Computed values

ScZrFe₄ (No. 216) by r2SCAN meta-GGA → average volume per atom 14.7 Å³ per atom
Ba₆Bi₃Sb (No. 14) by r²SCAN+rVV10 → average volume per atom 49.1 Å³ per atom
VSe₂ (No. 42) by r²SCAN+rVV10 → average volume per atom 20.8 Å³ per atom
MgMn₆P₄ (No. 187) by r2SCAN meta-GGA → average volume per atom 12.8 Å³ per atom
CaLaAuIn (No. 216) by SCAN → average volume per atom 27.0 Å³ per atom
rhombohedral perovskite CsGeCl₃ by MS2 → average volume per atom 32.4 Å³ per atom
Mg₂Si₀.₇₄₃Sn₀.₂₅₇ (No. 225), chemically disordered alloy by r2SCAN meta-GGA → average volume per atom 22.4 Å³ per atom
wolframite-type ScNbO4 (P2/c) by r²SCAN+SOC → average volume per atom 11.6 Å³ per atom
4H-ZnS (No. 186), at 7.5 GPa by DFT-LDA → average volume per atom 17.2 Å³ per atom; vs expt.: ZnS (4-layer polytype, P63mc) at ambient pressure: volume = 19.81 Å³/atom (diffraction)
Li2CdGeS4 (I-42m) by vdW-DF3-opt2 → average volume per atom 21.0 Å³ per atom; vs expt.: Li2CdGeS4 (Pmn21): volume = 21.10 Å³/atom (296 K, diffraction)
Zr₃Ti₂Sb₃ (No. 193) by r2SCAN meta-GGA → average volume per atom 20.8 Å³ per atom
ThSi2-type YSi₂ (No. 141), +1% biaxial strain in the (110) plane by vdW-DF3-opt2 → average volume per atom 19.4 Å³ per atom; vs expt.: unstrained YSi2 (P6/mmm): volume = 17.53 Å³/atom (diffraction)